Li2BaBi2S2 (R-3m) by r2SCAN+rVV10 => energy of formation -1.18 eV per atom
tin disulfide, freestanding sheet, +3% biaxial strain in its plane by HSE06@PBE => theoretical band gap 2.47 eV
ZrMnIr2 (Fm-3m), double counting: fixed, kelvin: 600 by PBEsol+DMFT at 600 K with a fixed double counting, paramagnetic => paramagnet's gap by DMFT 0.0 eV, paramagnet's largest lasting local moment along one axis by DMFT 4.0 μB, largest instantaneous local moment along one axis by DMFT 4.13 μB
Pt2BeZn (P4/mmm) by r2SCAN => energy of formation -0.71 eV per atom
cubic Laves phase ThOs2 by r2SCAN => shear modulus 29 GPa, Young's modulus 83 GPa
LiHgB3O6 (P21/c) by r2SCAN => volume 11.1 Å³ per atom
BaCu2GeS4 (I-42m) by HSE06 => theoretical band gap 1.95 eV [observed: BaCu2GeS4 (trigonal): band gap = 2.49 eV (single crystal)]
Fe7GaN2 (Fm-3m) by PBEsol+DMFT at 600 K with a fixed double counting => magnetic ions' share of the states at the poorer edge of the gap by DMFT, taken as 0 if there is no gap or a wide band sets it 0.0 %, mean lasting moment of the Fe atoms by DMFT 1.5 μB
double perovskite Ca2FeMoO6 by r2SCAN+U => net moment 0.40 μB per atom [observed: saturation moment per atom = 0.37 μB (monoclinic double perovskite, ceramic, SQUID magnetometry)]
RbAu3PI (P3m1) by SevenNet-l3i5 (machine-learned potential) => energy of formation -0.36 eV per atom
TaMoSe4 (Cm), sheet, 1 layer by r2SCAN+D3(BJ) => cleavage energy 0.48 J/m²
calcium silicon nitride (I-42d) by r2SCAN => bulk modulus 150 GPa
Li2MoF5 (C2/m) by r2SCAN+U => volume 11.8 Å³ per atom
ordered Si0.5Ge0.5 (P-6m2) by PBEsol (remark: doubtful: the gap is so narrow that the bands may be inverted) => mean electron mass 0.39 electron masses
bismuth selenochloride (Pnma) by r2SCAN+D3 => density 6.39 g/cm³, energy above competing phases 6 meV/atom
YPt4Be4 (P4/nmm) by r2SCAN => net moment 0.00 μB per atom
NaCl-type thorium monophosphide by r2SCAN => shear modulus 58 GPa, Young's modulus 149 GPa
TaVC2 (P-6m2) by LDA => energy of formation -0.16 eV per atom
Na2LiPS4 (P-42m) by HSE06 => energy of formation -1.01 eV per atom
L12 Au3Pd (Pm-3m) by PET-MAD-S 1.6 (machine-learned potential) => volume 17.1 Å³ per atom
KTi3Bi3Te (Fmmm) by r2SCAN => density 7.40 g/cm³, energy above competing phases 37 meV/atom, cohesive energy 3.48 eV/atom, states at Fermi level 0.38 per eV per atom
aluminum antimonide by r2SCAN => energy of formation -0.28 eV per atom [observed: formation enthalpy = -50.4 kJ/mol (298 K)]
CaBi2Te4 (R-3m) by r2SCAN+rVV10 => volume 34.4 Å³ per atom
cadmium telluride by PBEsol on HSE06 bands + SOC => electron mobility at 300 K (mean over directions) 1286 cm²/(V s), electron mobility at 300 K (along the stress) 1286 cm²/(V s), electron mobility at 300 K (across the stress, on average) 1286 cm²/(V s), hole mobility at 300 K (mean over directions) 101.0 cm²/(V s), hole mobility at 300 K (along the stress) 101.0 cm²/(V s), hole mobility at 300 K (across the stress, on average) 101.0 cm²/(V s) [observed: electron mobility = 1000 cm²/(V s) (zincblende, 300 K), hole mobility = 100 cm²/(V s) (zinc blende, approximate)]